DFT-PBEsol predicts that monoclinic Co2Pt2Ni3 (space group C2/m) (+1.6% uniaxial deformation along [010]) has a unit cell dimension a of 8.054 Å, a unit-cell parameter b of 3.651 Å, a lattice parameter c of 5.741 Å, a ρ of 13.61 g/cm3, an average nearest-neighbor distance of 2.529 Å and a d_min(Ni–first shell) of 2.526 Å. r2SCAN with HSE06 band edges gives arsenic-site molybdenum in monoclinic MgZn2(AsO4)2 (space group P2_1/c) a zero-phonon energy for hole capture at a centre of charge 0 of 3.97 eV, a relaxation energy for hole capture in charge state 0 of 1.33 eV, a mean phonon energy Eph for capture of a hole by the 0 charge state of 80 meV, a lower bound on the Huang–Rhys factor S for hole capture in charge state 0 of 16.5, a classical activation barrier to radiationless hole capture at a centre of charge 0 of 1.32 eV and an emission peak energy for radiative hole capture in charge state 0 of 2.64 eV. r2SCAN+rVV10 predicts that sumanene (C21H12) has a Pugh ratio (K/G) of 2.07, a longitudinal acoustic velocity of 3.74 km s⁻¹, a shear-wave speed cs of 2.03 km s⁻¹, an average sound velocity of 2.26 km s⁻¹, a Debye temperature of 326 K and a κ_min of 1.0 W/m·K. DFT-r2SCAN gives orthorhombic HfMn4Si3 (space group Cmcm) an incompressibility of 133 GPa. DFT-r2SCAN gives Mg3PtO2(BO3)2 (space group C2/m) a mass-specific isochoric heat capacity at 298 K of 0.536 J/(g K). r2SCAN+rVV10 predicts that rhombohedral Bi6GeTe10 (space group R-3m) has a slope of Eg versus pressure of -133 meV/GPa, a calculated volume deformation potential of the band gap aV of 3.86 eV, a calculated hydrostatic deformation potential of the lowest direct gap (dE/d ln V) of 3.86 eV and a bulk modulus (K) of 29.1 GPa. r2SCAN+rVV10 shifted to the HSE06 gap predicts that triclinic Ba2SeS6 (space group P-1) has a calculated E_onset − Eg of 0.11 eV, an energy at which direct absorption first reaches 10 per micrometre of 2.83 eV, an α_dir(589 nm) of 0.61 per μm and a photovoltaic efficiency limit of a 0.5 μm film from direct optical transitions of 18.6 %. DFT-r2SCAN gives rhombohedral Sr3Cr2O8 (space group R-3m) (+1.5% uniaxial deformation along [0001], cell otherwise fixed) a magnetic moment of 0.15 μB/atom. In experiments on unstrained Sr3Cr2O8 (monoclinic, orbitally ordered, C2/c), the saturation moment per atom is 0.1515 μB (single crystal, in a saturating field, 1.5 K, pulsed high-field magnetisation).